DFT (r2SCAN) gives La2O2(O2) [Immm] a distance to the next valence band of 0.44 eV. DFT (r2SCAN) gives AgBiO2 [P6_3/mmc, hexagonal] an energy above hull of 102 meV/atom, a cohesive energy of 3.47 eV/atom, a density of 7.88 g/cm³ and a formation energy with spin-orbit coupling of -0.638 eV/atom. r2SCAN+U predicts that GaCrSnO6 [P4_2nm, tetragonal] has an electrons per atom (filled shells, Sn 5s) of 0.6, a band centre from the Fermi level (filled shells, Sn 5s) of -6.91 eV, an electrons per atom (filled shells, Sn 5p) of 0.8, a band centre from the Fermi level (filled shells, Sn 5p) of -4.47 eV, an electrons per atom (filled shells, O 2p) of 4.9 and a band centre from the Fermi level (filled shells, O 2p) of -3.03 eV. DFT (r2SCAN) gives RbNa6SbO6 [R-3m, rhombohedral] a mean electron effective mass of 0.36 m_e. MACE-MPA-0 (machine-learned potential) gives CaAu2GaAl [P4/nmm, tetragonal] an elastic constant C44 of 20.04 GPa, a Poisson's ratio (Hill average) of 0.379, a longitudinal speed of sound in a polycrystal of 3.298 km/s, a transverse speed of sound in a polycrystal of 1.455 km/s and an elastic Debye temperature of 178.0 K. r2SCAN+rVV10 and r2SCAN predicts that Na4HgP2 [R-3m] has a strongest infrared line of 336 cm-1, a strongest infrared line's intensity of 714 km/mol, a total infrared intensity of 1611 km/mol and a highest polar longitudinal frequency of 377 cm-1. r2SCAN+rVV10 predicts that BaSrZnSe3 [Pnma, orthorhombic] has an electrons per atom (filled shells, Ba 5p) of 6.0, a band centre from the valence band top (filled shells, Ba 5p) of -12.07 eV, an electrons per atom (filled shells, Zn 3d) of 10, a band centre from the valence band top (filled shells, Zn 3d) of -6.33 eV, an electrons per atom (filled shells, Se 4p) of 5.4 and a band centre from the valence band top (filled shells, Se 4p) of -1.53 eV. DFT (r2SCAN) gives Sc4Co3In [P4/mmm, tetragonal] a mean Bader basin volume (Sc) of 11.4 Å³, a mean Bader basin volume (Co) of 21.4 Å³ and a mean Bader basin volume (In) of 28.9 Å³. HSE06+D3(BJ) gives C20H16Cl4Cu4As4 [P-1, triclinic] a formation energy of 0.0 eV/atom. rVV10 predicts that TaBSe [R-3m] has a lowest optical phonon at the zone centre (negative if imaginary) of 88.74 cm⁻¹. r2SCAN with spin–orbit coupling gives Be2Ge2As3P [C2] (remark: The undoped crystal's own electrons and holes change the coefficient by 10 μV/K or more up to 10¹⁸ per cm³ at 900 K, and the second set's often at heavier doping and lower temperature too. Those values hang on the gap, and on giving electrons and holes the same relaxation time. r2SCAN usually makes a gap too narrow. HSE06 gives these bands a gap of 1.24 eV) a undoped conductivity over relaxation time (600 K) of 0.0011 ×10¹⁸ per Ω m s and a undoped conductivity over relaxation time (900 K) of 0.035 ×10¹⁸ per Ω m s. hybrid DFT (HSE06) gives amorphous As14Si7S79 (remark: a learned potential made the glass) a calculated gap without tail states of 3.098 eV. r2SCAN+rVV10 with HSE06 band edges predicts that MoTeSe on PtSSe (remark: this method failed a lab check: barrier for holes) has a hole barrier from the lower sheet into the upper of -0.264 eV. hybrid DFT (HSE06) gives BaH2TeO2F4 [Pmn2_1, orthorhombic] a calculated least direct gap of 6.45 eV, a calculated band gap with spin-orbit coupling of 6.19 eV and a calculated least direct gap with spin-orbit coupling of 6.22 eV. When BaH2TeO2F4 (Pmn21) is measured, the optical gap is 5.9 eV. DFT (r2SCAN) gives BaAg4F12 [Im-3m, cubic] a unscreened plasma energy of free electrons of 3.75 eV, a lowest plasmon of 3.50 eV, a width of clear window above plasmon of 3.47 eV, a plasmonic quality −ε1/ε2 at 633 nm of 3.4, a sunlight absorbed by an opaque piece of 28 % and a daylight through a 10 nm film of 88 %. r2SCAN+rVV10 gives C6H3Cl3 [C2/c] (-2.4% biaxial strain in the (001) plane) a volume of 14 Å³/atom.